Calculated properties

We ran PBEsol+DMFT on Ir₈Fe intermetallic in I4/mmm, #139 and found that its electronic heat capacity coefficient γ is 27.549 mJ/(mol K²).

We ran PBEsol+DMFT on a (001) slab of Ni₈Ga₂Sb (nickel gallium antimonide) in C2/m, #12 (film thickness 5.5 Å) and found that its electronic heat capacity coefficient γ is 40.70 mJ/(mol K²).

We ran PBEsol+DMFT on a (100) slab of W₅Cr intermetallic in C2/m, #12 (film thickness 9.3 Å) and found that its electronic heat capacity coefficient γ is 10.860 mJ/(mol K²).

When CoNi7 in Cmmm is calculated with PBEsol+DMFT, the electronic heat capacity coefficient γ is 200.96 mJ/(mol K²).

We ran PBEsol+DMFT on 3R-NbS2 in R3m and found that its electronic heat capacity coefficient γ is 7.395 mJ/(mol K²). In the lab, NbS2 (P63/mmc) shows a Sommerfeld coefficient of 18.39 mJ/(mol K²) (below 10 K, from the heat capacity, on a polycrystal).

We ran PBEsol+DMFT on Ru₄FeAl₃ intermetallic in P4/mmm, #123 (-2.25% [001] uniaxial strain, lateral dimensions fixed) and found that its electronic heat capacity coefficient γ is 21.888 mJ/(mol K²).

When a (100) slab of TiRhCu₂ intermetallic in I4/mmm, #139 (film thickness 3.6 Å) is calculated with PBEsol+DMFT, the electronic heat capacity coefficient γ is 9.884 mJ/(mol K²).

We ran PBEsol+DMFT on Sc₂TiN (scandium titanium nitride) in Immm, #71 and found that its electronic heat capacity coefficient γ is 8.772 mJ/(mol K²).

We ran PBEsol+DMFT on a thin film exposing the (10-10) face of Ti₂NiAl₃ intermetallic (~9 Å thick, indexed on the ordered crystal's axes, outermost Al replaced by Si) and found that its electronic heat capacity coefficient γ is 20.688 mJ/(mol K²).

We ran PBEsol+DMFT on HfTi2Li3 in P4/mmm and found that its electronic heat capacity coefficient γ is 34.578 mJ/(mol K²).

When cubic BaNbO₃ is calculated with PBEsol+DMFT, the electronic heat capacity coefficient γ is 4.420 mJ/(mol K²).

When Nb₂BiS₆ (niobium bismuth sulfide) in C2/m, #12 is calculated with PBEsol+DMFT, the electronic heat capacity coefficient γ is 2.970 mJ/(mol K²).

We ran PBEsol+DMFT on MnCu₄S₅ (manganese copper sulfide) in I-4, #82 (biaxially strained by -1% in the (001) plane) and found that its electronic heat capacity coefficient γ is 21.40 mJ/(mol K²).

When the (11-20) surface of TaMoN2 in P-6m2 (4.3 Å film) is calculated with PBEsol+DMFT, the electronic heat capacity coefficient γ is 6.248 mJ/(mol K²).

When Ti₂NbB₄ (titanium niobium boride) in Immm, #71 is calculated with PBEsol+DMFT, the electronic heat capacity coefficient γ is 5.810 mJ/(mol K²).

We ran PBEsol+DMFT on GeIrSiTi in P4mm, #99 and found that its electronic heat capacity coefficient γ is 6.056 mJ/(mol K²).

When ScTiAu₂ intermetallic in P2/m, #10 (superlattice period 2 + 2) is calculated with PBEsol+DMFT, the electronic heat capacity coefficient γ is 17.688 mJ/(mol K²).

When TaVCo₃Cu intermetallic in R3m, #160 is calculated with PBEsol+DMFT, the electronic heat capacity coefficient γ is 27.162 mJ/(mol K²).

We ran PBEsol+DMFT on TaRu intermetallic in P4/nmm, #129 and found that its electronic heat capacity coefficient γ is 4.656 mJ/(mol K²).

When HfCoAl₂ intermetallic in Cmcm, #63 is calculated with PBEsol+DMFT, the electronic heat capacity coefficient γ is 5.388 mJ/(mol K²).

We ran PBEsol+DMFT on NbIrTiAl intermetallic in F-43m, #216 (remark: not the ground state) and found that its electronic heat capacity coefficient γ is 31.964 mJ/(mol K²).

We ran PBEsol+DMFT on V₂TiWS₈ (vanadium titanium tungsten sulfide) in Pmm2, #25 and found that its electronic heat capacity coefficient γ is 36.37 mJ/(mol K²).

When TiCo₂Sn intermetallic in P4/mmm, #123 (biaxially strained by -0.5% in the (001) plane) is calculated with PBEsol+DMFT, the electronic heat capacity coefficient γ is 24.112 mJ/(mol K²).

We ran PBEsol+DMFT on TiPtAu intermetallic in P4/nmm, #129 and found that its electronic heat capacity coefficient γ is 3.111 mJ/(mol K²).

When Al₂W₃Ni intermetallic in C2, #5 (external pressure of 8 GPa) is calculated with PBEsol+DMFT, the electronic heat capacity coefficient γ is 8.958 mJ/(mol K²).

We ran PBEsol+DMFT on Mn₂CoFe₃ intermetallic in Cmmm, #65 and found that its electronic heat capacity coefficient γ is 40.302 mJ/(mol K²).

When a (001) slab of MnAl₂Ge (manganese aluminum germanide) in Cmcm, #63 (film thickness 7.9 Å) is calculated with PBEsol+DMFT, the electronic heat capacity coefficient γ is 9.772 mJ/(mol K²).

When Ti₃RuCoCu intermetallic in I4/mmm, #139 (biaxially strained by -0.75% in the (001) plane) is calculated with PBEsol+DMFT, the electronic heat capacity coefficient γ is 22.506 mJ/(mol K²).

We ran PBEsol+DMFT on a (100) slab of Ta₂WMo₈ intermetallic in C2/m, #12 (film thickness 15.5 Å) and found that its electronic heat capacity coefficient γ is 21.53 mJ/(mol K²).

When Co₃FeNi₂ intermetallic in P3m1, #156 is calculated with PBEsol+DMFT, the electronic heat capacity coefficient γ is 71.16 mJ/(mol K²).

When VP₄ (vanadium phosphide) in C2/c, #15 (biaxially strained by -1.6% in the (100) plane) is calculated with PBEsol+DMFT, the electronic heat capacity coefficient γ is 7.690 mJ/(mol K²).

We ran PBEsol+DMFT on TiNbMoCo in Imm2 and found that its electronic heat capacity coefficient γ is 14.616 mJ/(mol K²).